Computed values

## orthorhombic AgAlS2 [Pna21], +3% uniaxial strain along [001]
HSE12s results
calculated VBM–CBM gap: 3.34 eV
measured: unstrained AgAlS2 (I-42d): band gap = 3.13 eV (single crystal, room-temperature gap)